Calculated properties

At the r2SCAN+U level, TiSrF4 (space group I4_1/amd, #141) shows a maximum local magnetic moment of 1.52 Bohr magnetons, a μ_0M of 0.28 T and an energetic preference for ferromagnetism over the lowest-lying alternative ordering of 1 meV per magnetic atom.
According to DFT-PBEsol, CsCl-type SiRu (space group Pm-3m, #221) has a bulk elastic modulus of 278 GPa.
At the DFT-PBE level, Bi2Ga3Ni2 (space group R-3m, #166) shows a formation energy from the elements of -0.2 eV/atom.
At the RPBE level, the (0001) surface of PtMg2Si (space group P6_3/mmc, #194) shows a H adsorption energy (RPBE) of -0.39 eV, a ΔE_CO* (RPBE) of -0.83 eV and a RPBE adsorption energy of H relative to that of CO of 0.44 eV.
According to DFT-PBEsol, TiMn4ZnGa2 (space group I41/amd) has a maximum local magnetic moment of 2.00 Bohr magnetons, a μ_0M of 0.86 T, an absolute spin polarisation at the Fermi level of 69 % and an energetic preference for ferromagnetism over the lowest-lying alternative ordering of 68 meV per magnetic atom.
At the DFT-r2SCAN level, NbN (space group P-62m, #189) shows a DOS near E_F (about ±0.2 eV) of 0.126 states/eV per atom.
At the r2SCAN+rVV10 level, Ag2Te3 (space group Fdd2, #43) shows a magnetic moment of 0.0 μB per atom.
At the DFT-r2SCAN level, SrZnSi (space group P63/mmc) shows a mass per unit volume of 4.21 g/cm3 and an electronic density of states at the Fermi level N(E_F) of 0.18 per eV per atom. Measurements on it find a density of 4.13 g/cm³ (Ni2In type, direct density measurement).
At the LDA (VWN) level, ZrWN (space group P3m1) shows a DOS near E_F (about ±0.2 eV) of 0.313 states/eV per atom and an average Fermi velocity of 6.278 10⁵ m/s.
At the BLYP level, Hf2Ge (space group I4/mcm, #140) (+2.4% biaxial strain in the (001) plane, other dimensions held) shows an E_strain of 20.29 meV/atom and a mean in-plane stress σ_∥ (positive = tensile) of 6.340 GPa.
According to PBE+D3(BJ), a sheet of WSSe (two layers, turned 180°, S over W) has an interlayer binding energy of the bilayer of 0.551 J m⁻².
At the GW (G0W0 from PBE) level, GaN (at 6 GPa) shows a calculated smallest direct gap of 3.306 eV. As measured, GaN (wurtzite, P63mc) at ambient pressure has a band gap of 3.4 eV (optical).